Simulation summary

antiperovskite La3SnN by r2SCAN meta-GGA -> heat of formation -1.1 eV per atom
K6Fe2Ge5As7 (Cm) by r2SCAN meta-GGA -> heat of formation -0.4 eV per atom
orthorhombic ScRuSi by r2SCAN meta-GGA -> calculated band gap Eg 0.0 eV [measured: band gap 0 eV (a metal, no gap)]
PtIrF8 (C2) by r2SCAN meta-GGA -> average volume per atom 13 Å3/atom